Ca8Rh2Au [Cm] / r2SCAN / formation energy per atom: -0.34 eV per atom
CdMoF6 [R-3] / r2SCAN+U / energy above the ground-state hull: 0.0 meV/atom / theoretical density: 4.53 g/cm3
MoMn2GeN [P4/mmm] / r2SCAN / occupation n_4p per Ge atom: 3.1 / band center ε_4p − E_F of occupied Ge states: -4.08 eV / occupation n_2p per N atom: 4.2 / band center ε_2p − E_F of occupied N states: -6.79 eV
Sr6GaN5 [P6_3/mcm] / HSE06 + spin-orbit coupling / undoped Seebeck coefficient at 900 K: -636 uV/K
cubic HfO2 (110)/IrF3 (10-14) stack / r2SCAN+rVV10 / work of interfacial separation: 3.46 J m⁻² / smallest cross-interface atomic separation: 2.01 Å / interfacial dipole: -2.98 eV
orthorhombic La2TiO5, (001) slab, top layer O, then La / r2SCAN / E_surf: 1.25 J m⁻²
Mo2C [Pbcn] / OFR2 / unit cell dimension a: 4.712 Å / b: 6.039 Å / cell parameter along the c axis: 5.199 Å [observed: a = 4.733, b = 6.029, c = 5.205 Å (orthorhombic beta phase, 300 K, Pbcn setting, powder XRD, on the paper's own axes)]
SrMn(CO3)2 [R-3] / r2SCAN+U / ratio of bulk to shear moduli (K/G): 2.85 / v_l: 5.94 km s⁻¹ / shear wave velocity: 2.91 km s⁻¹ / v_m: 3.26 km s⁻¹ / T_Debye: 423 K / minimal lattice thermal conductivity (k_min): 1.2 W/(m K)
CaCu2ZnGa [Imm2] / r2SCAN / intraband plasma frequency: 5.99 eV / RMS Fermi velocity: 7.54 ×10⁵ m/s / λ × ρ_0: 11.1 ×10⁻¹⁶ Ω m² / ω_p,min: 5.42 eV / largest principal value of ω_p: 6.46 eV / ρλ product along the best axis: 9.26 ×10⁻¹⁶ Ω m²
Mo4InGaC2 [P-6m2] / r2SCAN (remark: metallic, and in good metals electrons carry most of the heat) / ratio of bulk to shear moduli (K/G): 2.09 / v_l: 5.99 km s⁻¹ / shear wave velocity: 3.23 km s⁻¹ / v_m: 3.61 km s⁻¹ / T_Debye: 447 K / minimal lattice thermal conductivity (k_min): 1.2 W/(m K)
HfVO4 [P2/c] / r2SCAN+U / energy above the ground-state hull: 13 meV/atom / theoretical density: 7.90 g/cm3 / formation energy with SOC: -3.166 eV per atom
Lu2ZrO5 [Cmcm] / r2SCAN / average vibrational frequency of the lutetium atoms: 145 cm^-1 / average vibrational frequency of the zirconium atoms: 233 cm^-1 / average vibrational frequency of the oxygen atoms: 425 cm^-1
gamma-Sr2GeSe4, Sr interstitial, in the growth limit that most favours this defect / r2SCAN+rVV10 with HSE06 band edges (remark: further charges may be stable) / formation energy E_f of the defect with charge +2 for a Fermi level at the top of the valence band: -1.17 eV
BaSrLu2Se6 [Cm] / MACE-MPA-0+D3(BJ) (machine-learned potential) / frequency of the lowest Γ-point optical mode (negative values denote imaginary frequencies): 43.59 cm^-1
La2Ru2Sn2C [C2/m] / r2SCAN / elastic stiffness C44: 59.4 GPa / elastic stiffness C55: 31.6 GPa / elastic stiffness C66: 37.6 GPa / elastic stiffness C15: 6.9 GPa / elastic stiffness C25: 2.8 GPa / elastic stiffness C35: -8.3 GPa
CaMgGe [F-43m] / PBEsol (remark: without LO-TO splitting) / highest-frequency Γ mode without LO–TO splitting: 226 cm^-1
Fe3AlGe [R-3m] / r2SCAN / density of states at the Fermi energy: 0.30 per eV per atom
La15AuO24 [I4/m] / HSEsol / magnetic moment per atom: 0.00 μB/atom
β-cristobalite SiO2 [I-42d], +3% uniaxial strain along [100] / HSE06+BSE / binding energy E_b of the lowest-energy direct exciton: 1.324 eV / n(589 nm) with excitonic effects: 1.508 [observed: unstrained SiO2 (quartz, P3121): refractive index = 1.553 (at 589.3 nm, 293 K); unstrained SiO2 (α-quartz, P3121): exciton binding energy = 0.6 eV (single crystal, approximate, absorption edge minus first exciton peak)]
Bi in place of Ge or Si at the interface of PtSi(110) on Si0.5Ge0.5(111), 1.25×10¹⁴ per cm² / HSE06 (remark: a lone dopant may differ; an idealized interface; the same calculation in r2SCAN failed its lab check) / E_rel (Ge site, Si0.5Ge0.5 interior, main interface site = 0): 1.15 eV / energy to move the dopant from the main interface site to the Si site in the third atomic layer of Si0.5Ge0.5: 0.34 eV / energy at the Si site in the second atomic layer of Si0.5Ge0.5 relative to the main interface site: 0.05 eV / energy change on moving the impurity from the main interface site to the Ge site in the first atomic layer of Si0.5Ge0.5: 0.00 eV / E_rel (Si site, PtSi interior, main interface site = 0): 2.15 eV
spinel calcium ferrite / r2SCAN+U / calculated energy band gap: 2.45 eV [observed: CaFe2O4 (orthorhombic, Pnma): band gap = 1.9 eV]
Hg2SnGeAs3P [P1] / PBEsol / shear sound speed (polycrystalline): 2.006 km s⁻¹ / Θ_D (elastic): 225.9 K
Ti2PtN [Cmcm] / G₀W₀@r2SCAN / G0W0 quasiparticle lifetime of electrons 2 eV above the Fermi level: 5.4 fs / G0W0 electron inelastic mean free path at 2 eV: 1.3 nm / G0W0 electron inelastic mean free path at 5 eV: 0.3 nm / G0W0 quasiparticle lifetime of holes 2 eV below the Fermi level: 7.8 fs / hole λ_inel (2 eV, G₀W₀): 1.97 nm
D03 triiron silicide, dilute-limit Ga incorporation / r2SCAN (remark: it replaces Si) / enthalpy of solution at saturation: 0.42 eV / volume change: 4.1 Å³ per solute atom